Q: What does r²SCAN give for a neutral vacancy on the iron sublattice in Pd₂FeSe₂ in Ibam (Fe-rich limit)?
A: The formation energy is 0.56 eV.

Q: What does HSE give for a (100) slab of zirconium(IV) pyrophosphate (ZrP₂O₇) in Pa3̄ (top layer O, then P, from the bulk band edges)?
A: The surface ionization energy is 10.76 eV.

Task: estimate the DFT-LDA result for InGaAl2Sb2As2 in Cm.
Answer: volume 26.7 Å³ per atom

In the lab, ScCuSe2 (trigonal, P-3) shows a density of 5.39 g/cm³ (X-ray).
Q: What does r²SCAN give for ScCuSe₂ in P2/m?
A: The energy above hull is 8 meV/atom, the cohesive energy is 4.53 eV/atom and the density is 5.31 g/cm³.

Q: What does r2SCAN+rVV10 give for Al₂InSb₃ in P4̄m2?
A: The net magnetic moment is 0.00 μB per atom.

Q: What does r2SCAN+U give for V₄Mn₃Cs₃O₁₆ in P1̄?
A: The electrons per atom (filled shells, O 2p) is 4.9 and the band centre from the valence band top (filled shells, O 2p) is -3.29 eV.

Task: estimate the r²SCAN result for NbNa₇P₄ in Pmn2₁.
Answer: electron mass (along c) 1.0 m_e, electron mass (along b) 1.6 m_e and electron mass (along a) 1.6 m_e

Task: estimate the r²SCAN result for Cu2CdSiSe2S2 in Fmm2 (at 300 K).
Answer: frequency below which heat is carried (50%) 29 cm-1 and frequency below which heat is carried (90%) 63 cm-1

Q: What does r2SCAN+U give for CrCuRbF₆ in C2?
A: The net magnetic moment is 0.00 μB per atom.

Measurements on Sr2TiO4 (I4/mmm) find a volume of 13.58 Å³/atom (diffraction).
Q: What does GGA-PBEsol give for distrontium titanate (Sr₂TiO₄) in Pbam?
A: The volume is 13.5 Å³ per atom.

Task: estimate the r²SCAN result for BiSc2NpO8 in Cmmm.
Answer: largest spin moment within a sphere 1.08 μB

Task: estimate the r²SCAN result for Pr2HgO2 in I4/mmm (remark: 4f moments left out).
Answer: net magnetic moment 0.00 μB per atom

Q: What does r²SCAN give for AlNbZr in I4/mmm?
A: The states at the Fermi level per eV per atom of its element (Zr 4d) is 1.22, the states at the Fermi level per eV per atom of its element (Nb 4d) is 1.05 and the states at the Fermi level per eV per atom of its element (Al 3p) is 0.21.

Task: estimate the r²SCAN result for HfYLa₂P₄ in P2/m.
Answer: plasma frequency 3.81 eV, rms Fermi velocity 7.66 ×10⁵ m/s, resistivity times mean free path 26.1 ×10⁻¹⁶ Ω m², lowest plasma frequency 3.74 eV, highest plasma frequency 3.89 eV and resistivity times mean free path along best axis 25.4 ×10⁻¹⁶ Ω m²

Q: What does r2SCAN+U give for Na₂MnPO₄F in P2₁/c?
A: The hole mass (normal to the bc plane) is 5.3 m_e, the hole mass (along c) is 28 m_e and the hole mass (along b) is 28 m_e.

Q: What does r2SCAN+D3(BJ) give for ordered NbSi₀.₂₅Ge₀.₇₅Se in I4̄2m?
A: The density of states within about 0.4 eV of the Fermi level is 0.422 states/eV per atom and the highest zone-centre vibration of the computed cell is 413.5 cm⁻¹.

Q: What does r2SCAN with HSE06's shift give for non-crystalline Ge₀.₃₉Te₀.₂₈Sb₀.₂₃Se₀.₁ (remark: a learned potential made the glass)?
A: The refractive index at 1550 nm is 4.958.

Task: estimate the r2SCAN+rVV10 result for KCeZnSe3 in Cmcm.
Answer: electron mass (along a) 7.0 m_e and electron mass (along c) 26 m_e

Task: estimate the HISS result for RhNiCs₂S₄ in P2/m (3:3 superlattice).
Answer: volume 22.2 Å³ per atom

Task: estimate the r²SCAN result for La2Pd5Pt5 in Pmmm.
Answer: nearest neighbours (Pt–Pt) 2.67 Å, nearest neighbours (Pd–Pt) 2.69 Å and nearest neighbours (La–Pd) 3.08 Å

Q: What does r²SCAN give for LaRhAu in P21/c?
A: The field gradient Vzz (La) is -9.67 ×10²¹ V/m², the quadrupole coupling size (La) is 48.2 MHz, the highest NQR line (La) is 9.48 MHz, the field gradient Vzz (Rh) is -14.9 ×10²¹ V/m² and the field gradient's asymmetry (Rh) is 0.92.

Q: What does r2SCAN+rVV10 give for ordered Ba₀.₂₅Sr₀.₅Ca₀.₂₅Se in P2/m?
A: The nearest neighbours (Sr–Se) is 3.07 Å, the nearest neighbours (Ca–Se) is 3.08 Å and the nearest neighbours (Ba–Se) is 3.19 Å.

Q: What does r²SCAN give for Li₂RbI₂Br in Imm2?
A: The bulk modulus is 14 GPa.

Q: What does r²SCAN give for Al₄Hf₃C₆ in R3̄m?
A: The density is 7.69 g/cm³, the energy above competing phases is 20 meV/atom, the cohesive energy is 6.73 eV/atom and the states at Fermi level is 0.14 per eV per atom.